L12 Pt3Zn (Pm-3m, no. 221) / PET-OMAD-S (machine-learned potential) / volume: 14.5 Å³/atom; vs measured: volume 14.75 Å³/atom (diffraction)
SrHg3Bi (I4mm) / r2SCAN / volume: 30.1 Å³/atom
LiAuSe (Cmcm, no. 63) / r2SCAN+rVV10 / volume: 21.7 Å³/atom
Sr3NiPtO6 (R-3c, no. 167) / r2SCAN / volume: 13.5 Å³/atom
Cs2GeCl6 (Fm-3m) / PBEsol / volume: 29.5 Å³/atom; vs measured: volume 29.56 Å³/atom (diffraction)
La2S3 (Pnma, no. 62) / PBE / volume: 25.2 Å³/atom; vs measured: volume 25.78 Å³/atom (diffraction)
Na2TeCl6 (R-3) / r2SCAN+rVV10 / volume: 26.2 Å³/atom
NaYS2 (R-3m, no. 166), at 1 GPa / LDA / volume: 20.8 Å³/atom; vs measured: NaYS2 (R-3m) at ambient pressure: volume 22.49 Å³/atom (302 K, diffraction)
CuSi4P3 (Pmm2, no. 25) / r2SCAN / volume: 18.4 Å³/atom
Sc2AlGaO6 (R3, no. 146) / MACE-MPA-0 (machine-learned potential) / volume: 10.7 Å³/atom
RuNbN (P4/nmm) / PET-OMat-S (machine-learned potential) / volume: 12.8 Å³/atom
Zr3Sn (P63/mmc, no. 194) / r2SCAN / volume: 22.3 Å³/atom; vs measured: Zr3Sn (Pm-3n): volume 22.31 Å³/atom (diffraction)
YScAlN3 (P3m1, no. 156) / PET-MAD-S 1.6 (machine-learned potential) / volume: 11.4 Å³/atom
GdRh5Cd3B (P2/m, no. 10) / r2SCAN / volume: 15.8 Å³/atom
Li3NiO4 (P41212, no. 92) / r2SCAN+U / volume: 8.0 Å³/atom
LaCuZnP2 (P21/m, no. 11) / PBE / volume: 19.5 Å³/atom
Rb2PH2 (Cm) / r2SCAN / volume: 27.0 Å³/atom
Ba2PtAuSb2 (P-6m2, no. 187) / r2SCAN+rVV10 / volume: 30.1 Å³/atom
ordered Ta0.25Nb0.75N (P-6m2, no. 187), +0.75% uniaxial strain along [0001] / PET-OMAD-S (machine-learned potential) / volume: 10.7 Å³/atom
Cu3Au-type Pt3Pb / r2SCAN / volume: 17.2 Å³/atom; vs measured: volume 16.71 Å³/atom (diffraction)
TaP (P-62m) / LDA / volume: 17.2 Å³/atom
Bi2O2(TeO3) (Cmc21, no. 36) / r2SCAN+D3 / volume: 15.9 Å³/atom; vs measured: Bi2O2(TeO3) (Aem2): volume 16.48 Å³/atom (diffraction)
L12 Pt3Sn (Pm-3m), +1% biaxial strain in the (001) plane / r2SCAN+SOC / volume: 16.4 Å³/atom; vs measured: unstrained Pt3Sn (Pm-3m): volume 16.00 Å³/atom (diffraction)
Pd2SeI2 (I-4m2, no. 119) / r2SCAN+rVV10 / volume: 28.2 Å³/atom
Cs2Zn3S4 (C222, no. 21) / r2SCAN+rVV10 / volume: 24.9 Å³/atom
Heusler Ru2TiSn / r2SCANh / volume: 15.1 Å³/atom
HfGeTe (P4/nmm, no. 129) / r2SCAN / volume: 23.6 Å³/atom; vs measured: volume 21.22 Å³/atom (diffraction)
Mg2PtBe (P63/mmc, no. 194) / r2SCAN / volume: 16.1 Å³/atom
SrPt3Ga2 (P6/mmm, no. 191) / r2SCAN / volume: 18.4 Å³/atom
LiSr2Pd2 (Immm) / r2SCAN / volume: 24.5 Å³/atom
low-temperature GeS2 (Fdd2, no. 43) / r2SCAN+rVV10 / volume: 25.4 Å³/atom; vs measured: volume 24.82 Å³/atom (diffraction)
LiCu2Al (Fm-3m, no. 225) / LDA / volume: 11.9 Å³/atom